Calculated properties

Bi3LaO4I4 (Amm2) / r2SCAN shifted to the HSE06 gap + SOC / calculated onset above band gap 0.14 eV / onset of direct absorption at 10 per μm 2.83 eV / direct absorption at 589 nm 1.1 per μm / efficiency of an ideal solar cell 0.5 μm thick by direct absorption 19.7 %
BiTl3O3 (P21/m) / r2SCAN+rVV10 shifted to the HSE06 gap / refractive index at 589 nm (at 19° from c) 3.21 / refractive index at 589 nm (along b) 3.42 / refractive index at 589 nm (at 21° from a) 3.42
InPt2Zr2Sb (I-42d) / DFT-r2SCAN / rms displacement along one axis at 298 K (Zr) 0.064 Å / rms displacement along one axis at 298 K (Pt) 0.066 Å / rms displacement along one axis at 298 K (In) 0.070 Å / rms displacement along one axis at 298 K (Sb) 0.067 Å
zincite (ZnO), Sb_Zn / r2SCAN with HSE06 band edges (remark: further charges may be stable) / transition level above valence band (+3/+2) 1.03 eV / transition level below conduction band (+3/+2) 1.49 eV / transition level above valence band (+2/+1) 1.32 eV / transition level below conduction band (+2/+1) 1.20 eV / transition level below conduction band (+1/0) 0.03 eV
AlTaTi2C2 (P63/mmc) / DFT-r2SCAN / formation energy -0.8 eV/atom
Cr3ScMg2Se8 (R-3m), 600 K / DFT-r2SCAN / median free path (heat carriers) 64 nm / median speed (heat carriers) 2.4 km/s / median lifetime (heat carriers) 19 ps
C10H8Cl4N2Re (Pc) / r2SCAN+rVV10 / mean Bader basin volume (N) 12.0 Å³ / mean Bader basin volume (H) 5.8 Å³ / mean Bader basin volume (Re) 12.9 Å³ / mean Bader basin volume (C) 10.7 Å³ / mean Bader basin volume (Cl) 31.4 Å³
Zn5Ba3 (C2/m) / DFT-r2SCAN / formation energy -0.1 eV/atom
NiCuO2 (C2/m), +1% equibiaxial strain in (001) / DFT-r2SCAN (remark: doubtful) / calculated band gap 0.3 eV [experiment: NiCuO2 (phase not stated): band gap = 2.4 eV (sol-gel film on p-Si)]
Ca3Cu2NiP4O16 (P21) / r2SCAN+U / electrons per atom (filled shells, O 2p) 5.1 / band centre from the valence band top (filled shells, O 2p) -3.01 eV
Sr2CoHfO6 (P4/mmm) / r2SCAN+U / shear modulus 99.3 GPa / Young's modulus 248 GPa / Poisson ratio 0.25 / density 6.64 g/cm³ / hydrostatic bulk modulus 165 GPa / universal anisotropy index 0.14
Al4Sr2Ba (Immm) / DFT-r2SCAN / plasma frequency 2.46 eV / rms Fermi velocity 3.27 ×10⁵ m/s / resistivity times mean free path 28.2 ×10⁻¹⁶ Ω m² / lowest plasma frequency 2.09 eV / highest plasma frequency 2.96 eV / resistivity times mean free path along best axis 19.1 ×10⁻¹⁶ Ω m²
Zn2Pt2Zr (I4/mmm) / DFT-r2SCAN / permittivity at 633 nm (ε1) -1.3 / permittivity at 633 nm (ε2) 16
ThPSe (P4/nmm), (102) surface, ending in ThP over 2 Se / DFT-r2SCAN / outer atoms move out from slab middle (P) -0.20 Å / outer atoms move out from slab middle (Th) -0.44 Å
SrCa6Mg (R-3m) / DFT-r2SCAN / energy above hull 104 meV/atom / cohesive energy 1.92 eV/atom / density 1.73 g/cm³
MgSi(BO3)2 (R-3) / DFT-r2SCAN / formation energy -2.8 eV/atom
Ni (R-3m), neutral Va_Ni (site 1 of 2), 27-atom cell, chemical potentials of the pure elements / HISS (remark: doubtful: it includes the strain energy of another functional's geometry) / formation energy -0.6 eV
C17H13CoN2Se2 (P-1) / r2SCAN+rVV10 / volume 11 Å³/atom
PaBiS4 (C2/m) / r2SCAN+rVV10 shifted to the HSE06 gap / calculated onset above band gap 0.55 eV / onset of direct absorption at 10 per μm 3.16 eV / direct absorption at 589 nm 0.00 per μm / efficiency of an ideal solar cell 0.5 μm thick by direct absorption 5.2 %
Cu2La (P6/mmm) / DFT-r2SCAN / percent change of axes for 1 percent of volume (a) 0.18 / percent change of axes for 1 percent of volume (c) 0.64
TaCa3O6 (R-3) / DFT-r2SCAN (remark: has imaginary modes; may be too low, without LO-TO splitting) / highest phonon frequency 742 cm-1
HoPO4 (I41/amd) / DFT-PBE / formation energy -3.0 eV/atom [experiment: formation enthalpy = -1972 kJ/mol (powder, 298.15 K, oxide-melt solution calorimetry)]
Ru2Ca2C3 (P21/c) / DFT-r2SCAN / mean Bader basin volume (Ca) 13.0 Å³ / mean Bader basin volume (Ru) 16.7 Å³ / mean Bader basin volume (C) 13.5 Å³
VBeKTe3 (P21/m) / r2SCAN+rVV10 / volume 28 Å³/atom
RhGdTe (F-43m) / r2SCAN + SOC / orbital moments (spins along a, Gd) 0.004 μB / orbital moments (spins along a, Rh) 0.012 μB
NpNdO4 (R-3m) / DFT-HSE06 (remark: 4f levels left out) / calculated least direct gap 2.48 eV
AlCu2Nb (P63/mmc) / SOGGA / formation energy -0.1 eV/atom
(100) NiCo9Fe5Si5 surface (P21) / RPBE / adsorption energy of H by RPBE -0.53 eV / adsorption energy of OH by RPBE -0.08 eV / adsorption energy of H less that of OH by RPBE -0.45 eV
PbAg2O2 (C2/c), conduction electrons / r2SCAN + SOC / highest power factor over relaxation time (with a coefficient of at least 100 microvolt per K, 600 K) 8.5 ×10¹⁰ W/(m K² s) / highest power factor over relaxation time (with a coefficient of at least 100 microvolt per K, 900 K) 23 ×10¹⁰ W/(m K² s)
C21H13BF2N2S (P-1) / r2SCAN+rVV10 / volume 10 Å³/atom
Ca1.125Sr1.875SiO (Pnma), substitutionally disordered alloy / r2SCAN+rVV10 / formation energy -1.6 eV/atom
Eu3Y(PO4)4 (Cm) / DFT-r2SCAN / magnetisation 0.70 T